DFT results

K2WBr4F2 [C2/m] by DFT-HSE06 => theoretical least direct gap 1.80 eV
ZnSnO3 [Pnma] by DFT-HSE06 => theoretical least direct gap 3.12 eV, theoretical band gap with spin-orbit coupling 3.09 eV, theoretical least direct gap with spin-orbit coupling 3.12 eV [measured: ZnSnO3 (R-3): band gap = 3.7 eV (powder, optical absorption)]
RbCrW2O8 [P-3m1] by DFT-HSE06 => theoretical least direct gap 4.82 eV, theoretical band gap with spin-orbit coupling 4.63 eV
Sr2FeOsO6 [Fm-3m] by r2SCAN+U => theoretical least direct gap 1.05 eV, theoretical band gap with spin-orbit coupling 0.59 eV
zinc-blende CdSe [F-43m] by revPBE => theoretical least direct gap 0.56 eV [measured: band gap = 1.7 eV (sphalerite, 300 K, direct)]
chalcopyrite AgAlTe2 by HSE06+D3 => theoretical least direct gap 2.31 eV, density 5.54 g/cm³, energy above competing phases -28 meV/atom [measured: band gap = 2.27 eV (300 K, room-temperature measurement quoted from Tell et al.)]
C4H6LiN3O6 [P-1] by r2SCAN+rVV10 => theoretical least direct gap 3.98 eV
Rb2Sc2TiS6 [C2/m] by DFT-HSE06 => theoretical least direct gap 2.26 eV, theoretical band gap with spin-orbit coupling 1.93 eV